Computed values

formula  space group  case  theory  result  observed
TbMn4Al8  I4/mmm  -  r2SCAN  net magnetisation without the 4f contribution 0.00 μB per formula unit  -
Nb48BeSi15  P1  dilute Be solute  r2SCAN  dopant heat of solution ΔH_sol -0.22 eV; dopant solution energy at the solubility limit 0.74 eV; solute misfit volume ΔV -4.1 Å³; dopant–vacancy binding energy 0.03 eV  -
Y2O2S  C2/c  -  PBE0  calculated bandgap 5.09 eV  Y2O2S (P-3m1): band gap = 4.8 eV
Ce2Re3Si5  P4/mnc  -  r2SCAN  maximum spin moment within an atomic sphere 0.47 μB; mean spin splitting ⟨ΔEs⟩ of the filled bands (topmost 1 eV) 0.008 eV; average spin splitting within 1 eV above the conduction band minimum 0.004 eV; maximum current spin polarization 0.0 %; energy of the most stable non-altermagnetic spin configuration with respect to the most stable altermagnetic one 0.7 meV per magnetic atom  -
Sr3WO6  P21/c, no. 14  -  r2SCAN+rVV10  energy of the self-trapped electron level below the conduction band edge 1.32 eV; self-trapping energy of the electron polaron 0.37 eV; self-trapping energy EST of an electron polaron on a metal or metalloid atom 0.37 eV  -
Rb3TeO3F3  R3, no. 146  -  r2SCAN + SOC  spin splitting of the valence band 0.00 meV; conduction-band spin splitting 0.00 meV  -
Ni3Ti-type HfPt3  -  -  r2SCAN  modulus of elasticity in shear 114 GPa; Young's modulus 296 GPa; negative ratio of transverse to axial strain 0.30; density 19.7 g/cm^3; modulus of hydrostatic compression 251 GPa; universal anisotropy factor AU 0.08  -
Co3GaAl2  I4/mmm, no. 139  I4/mmm ordered phase, 56% dissimilar pairs  SevenNet-0 (machine-learned potential)  total energy with respect to the P4/mmm-ordered phase 1.741 meV atom⁻¹  -